Simulation summary

Task: estimate the HSE06 hybrid DFT result for PbGaV4 (P4/mmm, No. 123).
Answer: calculated band gap 0.0 eV

Q: What does rev-vdW-DF2 give for POBr3 (Pmn21)?
A: The calculated band gap is 3.0 eV.

Task: estimate the evGW@r²SCAN result for GaTl3O4Cl4 (Fmm2, No. 42).
Answer: calculated band gap 2.4 eV

Task: estimate the r2SCAN meta-GGA result for In4Zn2Sc3 (C2/m, No. 12).
Answer: calculated band gap 0.0 eV

Task: estimate the HSE06 hybrid DFT result for K2B4O5(OH)4·H2O (P-1, No. 2).
Answer: calculated band gap 7.1 eV

Q: What does HSE06 hybrid DFT give for SnSi2Ge3 (I-4m2, No. 119)?
A: The calculated band gap is 0.8 eV.

Task: estimate the HSE06 hybrid DFT result for Ti3AlN (P4/mbm).
Answer: calculated band gap 0.0 eV

Task: estimate the r2SCAN meta-GGA result for Sn2GaPt2RhY3 (Amm2, No. 38).
Answer: calculated band gap 0.0 eV

Task: estimate the HSE06 hybrid DFT result for UCa2Tl3S6 (C2/m, No. 12).
Answer: calculated band gap 2.2 eV

Task: estimate the HSE06 hybrid DFT result for MoFr3F6 (Fm-3m, No. 225).
Answer: calculated band gap 3.1 eV

Q: What does r²SCANh give for RhVO4 (P21)?
A: The calculated band gap is 1.3 eV.

Task: estimate the GW (G0W0 from r²SCAN) result for monoclinic AgCNS ([100]–[010] shear strain: +6.75%).
Answer: calculated band gap 3.8 eV
In experiments on AgCNS (C2/c), the band gap is 3.4 eV (powder, nanostructure, diffuse reflectance).

Q: What does r2SCAN meta-GGA give for Cs2SiSe4 (C2/m, No. 12)?
A: The calculated band gap is 2.3 eV.

Q: What does HSE06 hybrid DFT give for Ag3MnSe4 (I-42m, No. 121) (ferromagnetic)?
A: The calculated band gap is 0.0 eV.

Task: estimate the HSE06 hybrid DFT result for ZrSrAs2O8 (C2/m, No. 12) (under 8 GPa pressure).
Answer: calculated band gap 5.6 eV

Task: estimate the r²SCAN+U result for Sr6YCrB6O18 (R-3, No. 148).
Answer: calculated band gap 3.8 eV

Q: What does HSE06 hybrid DFT give for LaIrSiO (P4/nmm) (remark: doubtful)?
A: The calculated band gap is 0.4 eV.

Task: estimate the mBEEF result for In2AlBAs4 (Amm2) (on the lattice of In2AlBP4).
Answer: calculated band gap 0.2 eV

Q: What does HSE06 hybrid DFT give for HfPuK2S4 (P2/m, No. 10)?
A: The calculated band gap is 0.0 eV.

Task: estimate the r²SCANh result for Sn2MoS5Se (Cm, No. 8) (remark: doubtful).
Answer: calculated band gap 0.5 eV

Task: estimate the HSE06 hybrid DFT result for HgAg2GeS2Te2 (C2, No. 5).
Answer: calculated band gap 0.7 eV

Q: What does HSE06 hybrid DFT give for CsGaBP2O8(OH) (P21/c)?
A: The calculated band gap is 6.9 eV.

Q: What does HSE06 hybrid DFT give for C24H18N4O6PdS2 (P-1, No. 2)?
A: The calculated band gap is 4.3 eV.

Q: What does HSE06 hybrid DFT give for Ti3GeO7 (P21/m, No. 11)?
A: The calculated band gap is 3.0 eV.

Task: estimate the optB86b-vdW result for ZrSSe (Pmn21, No. 31).
Answer: calculated band gap 0.7 eV
Experiment gives ZrSSe (alloy, P-3m1) a band gap of 1.32 eV (optical absorption).

Q: What does HSE06 hybrid DFT give for Sc2Te (P-3m1, No. 164)?
A: The calculated band gap is 0.0 eV.

Task: estimate the HSE06 hybrid DFT result for SrAgSb (P-6m2).
Answer: calculated band gap 0.0 eV

Task: estimate the r2SCAN meta-GGA result for YPdSi2 (R-3m) (on the lattice of YPdGe2).
Answer: calculated band gap 0.0 eV

Task: estimate the LC-ωPBE result for full-Heusler TaFe2Al (Fm-3m) (at 4 GPa).
Answer: calculated band gap 6.4 eV

Q: What does r²SCAN+U give for ScTaVO6 (P42nm)?
A: The calculated band gap is 1.2 eV.

Q: What does HSE06 hybrid DFT give for MgLiAs (F-43m, No. 216)?
A: The calculated band gap is 2.0 eV.

Task: estimate the r²SCAN+rVV10 result for AgAsF6 (R-3).
Answer: calculated band gap 2.8 eV